DFT results

1. monoclinic Cd<sub>31</sub>GeSe<sub>24</sub>S<sub>8</sub> [Cm]: HSEsol calculated band gap with SOC 1.05 eV, mass density 5.46 g/cm^3, decomposition energy ΔE<sub>d</sub> (compound minus competing phases) 18 meV atom⁻¹
2. orthorhombic CrRu<sub>2</sub>MgZn [Pmmn], (100) plane strained biaxially by +0.75%: PBEsol DOS near E<sub>F</sub> (about ±0.4 eV) 0.792 states/eV per atom, E(ε) − E(0) 1.156 meV atom⁻¹, average in-plane normal stress (+ tensile, − compressive) 1.600 GPa
3. monoclinic Hf<sub>5</sub>O<sub>2</sub>N<sub>5</sub> [Cm]: r2SCAN L* value 52, CIELAB a* 4, b* (CIELAB color) 0.00, CIE 1976 a,b chroma 4
4. chalcopyrite BeGeP<sub>2</sub>, Ge antisite on the Be site (Ge<sub>Be</sub>), defect formation energy minimized over growth conditions: r2SCAN with HSE06 band edges (remark: further charges may be stable) defect formation energy of the +2 charge state for E<sub>F</sub> at the valence band edge -0.86 eV, defect formation energy of the +1 charge state for E<sub>F</sub> at the valence band edge 0.56 eV, defect formation energy of the 0 charge state for E<sub>F</sub> at the valence band edge 2.13 eV
5. CdAsP [I212121]: r2SCAN electron band mass 0.27 m_0
6. Pnma BeAl2O4(100) on Pnma GeSe(100): r2SCAN+rVV10 work of interfacial separation 0.867 J m-2, shortest interatomic distance across the interface 2.17 Å, potential step due to the interface dipole 0.00917 eV
7. trigonal BaMnP<sub>2</sub>S<sub>8</sub> [P-3], (10-10)-oriented surface, slab thickness = 10.0 Å: PBEsol largest local magnetic moment (spin contribution) 2.416 Bohr magnetons
8. orthorhombic VIrRh<sub>4</sub> [Cmmm]: r2SCAN bulk modulus B<sub>0</sub> 288 GPa
9. orthorhombic Ti<sub>6</sub>NbRh<sub>5</sub> [Immm]: r2SCAN imaginary part of the interband dielectric function at 3 eV 17, imaginary part of the interband dielectric function at 5 eV 12
10. trigonal ordered Mg<sub>0.2</sub>Zn<sub>0.8</sub>Se [P3m1]: a hybrid's calculation of manganese's light (HSE06 ΔSCF on r2SCAN+U's structure, scaled to measurement) E<sub>em</sub>(Mn²⁺) 2.114 eV
11. cubic Co<sub>8</sub>FeS<sub>8</sub> [Fm-3m]: r2SCAN with spin–orbit coupling total spin magnetisation (μ₀M_spin) 0.05 T
12. Na3NdEr2Se6 [C2/m]: r2SCAN+rVV10 splitting of the top two valence bands 0.00 eV